First-principles data

## ZrW₂Si₆ (I4/mmm), no spin
r²SCAN results
bulk modulus: 191 GPa

## Sc₃Co₄Si₄ (Immm), no spin
r²SCAN results
bulk modulus: 162 GPa

## CrSbO₄ (Cmmm)
r2SCAN+U results
bulk modulus: 222 GPa

## Ir₂RhAg (P3m1)
r²SCAN results
bulk modulus: 246 GPa

## WSi2Ru (Fm-3m)
GGA-PBE results
bulk modulus: 233 GPa

## Al3P2N (Imm2)
PET-MAD-S 1.6 (machine-learned potential) results
bulk modulus: 110 GPa

## Sc3PbB (Pm-3m)
r²SCAN results
bulk modulus: 84 GPa

## LaCd2Ge2 (P-3m1)
MACE-MPA-0 (machine-learned potential) results
bulk modulus: 56 GPa

## Bi₂O₂Te (I4/mmm)
r²SCAN results
bulk modulus: 80 GPa

## rocksalt ScN
GGA-PBEsol results
bulk modulus: 214 GPa
experiment: bulk modulus 221 GPa (powder, synchrotron XRD in a diamond anvil cell to 53.9 GPa)

## NiCu₂Al (P2/m)
GGA-PBEsol results
bulk modulus: 164 GPa

## YTa₂N₂ (R3̄m)
r²SCAN results
bulk modulus: 247 GPa

## Janus SnSSe (P3m1)
DFT-LDA results
bulk modulus: 40 GPa

## Y₂PtAu₄In (R3m)
r²SCAN results
bulk modulus: 99 GPa

## HgZn₂Se₂Te (P3m1)
GGA-PBEsol results
bulk modulus: 54 GPa

## gamma-CuBr (F4̄3m)
r2SCAN+rVV10 results
bulk modulus: 53 GPa
experiment: bulk modulus 36.6 GPa (powder, high-pressure neutron diffraction)

## NbZr2TiN4 (P4/mmm)
r²SCAN results
bulk modulus: 282 GPa

## ScYGaN₃ (P3m1)
PET-OMAD-S (machine-learned potential) results
bulk modulus: 187 GPa

## TiTaC2 (P4/mmm)
PET-OMAD-S (machine-learned potential) results
bulk modulus: 271 GPa

## SrRhSi (P4/nmm), no spin
r²SCAN results
bulk modulus: 41 GPa

## MgZn2-type ZrRu₂
GGA-PBE results
bulk modulus: 219 GPa

## B2 ZrRu
DFT-LDA results
bulk modulus: 215 GPa

## Na (P63/mmc)
GGA-PBEsol results
bulk modulus: 8 GPa
experiment: Na (Im-3m): bulk modulus 6.4 GPa (298 K)

## GdPtZn (Pnma)
GGA-PBE results
bulk modulus: 97 GPa

## Ti₂CN (R3̄m)
r²SCAN results
bulk modulus: 281 GPa

## IrCu (P-6m2)
GGA-PBEsol results
bulk modulus: 267 GPa

## lonsdaleite Ge
PET-OMAD-S (machine-learned potential) results
bulk modulus: 60 GPa
experiment: Ge (Fd-3m): bulk modulus 77.8 GPa

## NiCu₃ (Pm3̄m)
GGA-PBEsol results
bulk modulus: 188 GPa

## ScBeSi (I4₁md)
r²SCAN results
bulk modulus: 106 GPa

## CaCu₂Si₂ (I4/mmm)
PET-OMAD-S (machine-learned potential) results
bulk modulus: 96 GPa
experiment: bulk modulus 93 GPa

## fluorite-type PtSn₂ (Fm3̄m)
r²SCAN results
bulk modulus: 106 GPa

## B1 PbS, at 2 GPa
PET-OMAD-S (machine-learned potential) results
bulk modulus: 61 GPa
experiment: PbS (Fm-3m) at ambient pressure: bulk modulus 62 GPa (298 K, adiabatic)